Simulation summary

Calculations on BaO (barium monoxide) (P4/nmm, no. 129) with hybrid DFT (HSE06) yield a calculated energy band gap of 3.29 eV. As measured, BaO (Fm-3m) has a band gap of 4.2 eV (single crystal).

Calculations on FeNi$_{3}$BeSi$_{3}$ (R3, no. 146) with DFT-PBE yield a calculated energy band gap of 0.00 eV.

Calculations on Mo$_{2}$RhNiAl$_{4}$ (R-3m, no. 166) (4 GPa) with DFT-PBE yield a calculated energy band gap of 0.00 eV.

Calculations on LiYW2O8 (P2/c) with hybrid DFT (HSE06) yield a calculated energy band gap of 5.12 eV.

With hybrid DFT (HSE06), we obtain for CsLaZnTe3 (Cmcm) a calculated energy band gap of 2.27 eV. Experiment gives it a band gap of 2.12 eV (orthorhombic, approximate).

Calculations on wurtzite cadmium sulphide (3 GPa) with DFT-PBEsol yield a calculated energy band gap of 1.18 eV. As measured, CdS (P63mc) at ambient pressure has a band gap of 2.42 eV.

With G0W0 with spin-orbit coupling, we obtain for TlPbBiF6 (P-6) a calculated energy band gap of 5.55 eV.

With hybrid DFT (HSE06), we obtain for wurtzite zinc sulphide (+2% isotropic strain within the (0001) plane) a calculated energy band gap of 3.43 eV. Experiment gives unstrained ZnS (2H, P63mc) a band gap of 3.91 eV (2 K, gap at Gamma).

Calculations on CaMgGe (F-43m, no. 216) (-1% isotropic strain within the (111) plane) with WC yield a calculated energy band gap of 0.64 eV.

Calculations on BiHg2BeF7 (Cc) with hybrid DFT (HSE06) yield a calculated energy band gap of 3.83 eV.

Calculations on AcSiO$_{2}$N (Cmc2$_{1}$, no. 36) with hybrid DFT (HSE06) yield a calculated energy band gap of 3.84 eV.

With hybrid DFT (HSE06), we obtain for LiAcTeF$_{2}$ (R3m, no. 160) a calculated energy band gap of 4.16 eV.

With hybrid DFT (HSE06), we obtain for ZnSeO$_{4}$ (zinc selenate) (Pnma, no. 62) a calculated energy band gap of 4.52 eV.

With HSE06@PBE, we obtain for Mg₃SSeTe (P3m1) (ε_[112̄0] = +0.5%, uniaxial) a calculated energy band gap of 2.15 eV.

With DFT-PBE, we obtain for Li$_{3}$Si (C2/m, no. 12) a calculated energy band gap of 0.00 eV.

With r2SCAN+rVV10, we obtain for NaLaCdAs$_{2}$ (Cmc2$_{1}$, no. 36) a calculated energy band gap of 0.88 eV.